First-principles data

HfZr3N (space group Pm-3m) | r²SCAN | electrons per atom (filled shells, Hf 5d) 2.9 | band centre from the Fermi level (filled shells, Hf 5d) -1.11 eV | electrons per atom (filled shells, Zr 4d) 2.9 | band centre from the Fermi level (filled shells, Zr 4d) -1.77 eV | electrons per atom (filled shells, N 2p) 4.1 | band centre from the Fermi level (filled shells, N 2p) -4.44 eV
spinel Sc2MgSe4 (space group Fd-3m), self-trapped hole (STH) | r²SCAN (remark: no self-trapped carrier was found) | trapping energy 0.00 eV
wurtzite BP (space group P63mc) | HSE06 | volume 11.6 Å³ per atom [experimental value: BP (F-43m): volume = 11.77 Å³/atom (diffraction)]
Tl3K2RbBr6 (space group C2/m) | r2SCAN+rVV10 | energy of formation -1.45 eV per atom
ZnNiRuY2 (space group Imm2), (001) plane strained biaxially by +2%, remaining dimensions unchanged | PBEsol | lowest optical phonon at the zone centre (negative if imaginary) 91.69 cm⁻¹
W2NbTa3C3 (space group P3m1) | rev-vdW-DF2 | volume 13.3 Å³ per atom
Co2NbSc2 (space group Immm) | r²SCAN | energy of formation -0.11 eV per atom
ZnNb2Ti (space group P4/mmm) | r²SCAN | quadrupole coupling size (Nb) 19.6 MHz | highest NQR line (Nb) 3.05 MHz | field gradient Vzz (Zn) -1.34 ×10²¹ V/m² | field gradient's asymmetry (Zn) 0.00 | quadrupole coupling size (Zn) 3.96 MHz | highest NQR line (Zn) 1.19 MHz
Ru3NbN4 (space group Pm-3m) | r²SCAN | calculated band gap 0.00 eV
amorphous MgAl2O4, Ti on Mg's site | HSE06 (remark: this method missed its lab check; a learned potential made the glass; only 2 of 6 sites gave a value) | standard deviation over sites of the vertical level above valence band (charge +1 to 0) 0.04 eV
Sn2Mo (space group Fddd) | PBEsol | density of states within about 0.4 eV of the Fermi level 0.516 states/eV per atom | shear modulus (Hill average) 71.60 GPa | Young's modulus (Hill average) 181.5 GPa | Poisson's ratio (Hill average) 0.268 | longitudinal speed of sound in a polycrystal 4.993 km/s | transverse speed of sound in a polycrystal 2.813 km/s
NbCoNaS3 (space group P2_1/m) | HSE06 | calculated band gap 0.95 eV
CaMn(SO4)2 (space group P-3m1) | r2SCAN+U shifted to the HSE06 gap | onset of direct absorption at 1 per μm 7.23 eV | calculated onset above band gap 1.08 eV | onset of direct absorption at 10 per μm 7.46 eV | direct absorption at 589 nm 0.00 per μm | efficiency of an ideal solar cell 0.5 μm thick by direct absorption 0.0 %
Mg2HgS3 (space group Cm) | r²SCAN | highest zone-centre vibration of the computed cell 363.6 cm⁻¹
NH4CuPO4·H2O (space group Pmn2_1) | r2SCAN+U+rVV10 | electrons per atom (filled shells, P 3p) 1.1 | band centre from the valence band top (filled shells, P 3p) -5.69 eV | electrons per atom (filled shells, O 2p) 5.1 | band centre from the valence band top (filled shells, O 2p) -3.93 eV
Ni2PdIn4 (space group R-3m) | r²SCAN | energy of formation -0.18 eV per atom
FrTiBr3 (space group C2/m) | r2SCAN+U+rVV10 | distance to the next valence band of its spin 0.01 eV
MgP2 (space group P4_32_12), (001) facet, terminated by Mg over P, from the bulk band edges | r²SCAN | surface electron affinity 3.11 eV
GaInAu2Te4 (space group I-4) | r2SCAN+rVV10 | states at Fermi level with spin-orbit coupling 0.00 per eV per atom
LaTmS3 (space group Pnma) | r²SCAN | distance to the next valence band 0.00 eV
FeBa2SbS5 (space group Pnma) | r2SCAN+rVV10 | rms displacement along one axis at 298 K (Ba) 0.109 Å | rms displacement along one axis at 298 K (Fe) 0.101 Å | rms displacement along one axis at 298 K (Sb) 0.111 Å | rms displacement along one axis at 298 K (S) 0.112 Å
Mn2Fe3In3 (space group Pmmm) | MACE-MPA-0 (machine-learned potential) | shear modulus (Hill average) 49.93 GPa | Young's modulus (Hill average) 129.3 GPa | Poisson's ratio (Hill average) 0.295 | longitudinal speed of sound in a polycrystal 4.567 km/s | transverse speed of sound in a polycrystal 2.462 km/s | elastic Debye temperature 327.0 K
MgGeSb2 (space group I-42d) | r²SCAN | density 4.50 g/cm³ | energy above competing phases 76 meV/atom | cohesive energy 2.81 eV/atom
Zn3BeTe4 (space group R3m), under +2.25% shear between [1-100] and [0001] | SCAN | calculated smallest direct gap 1.880 eV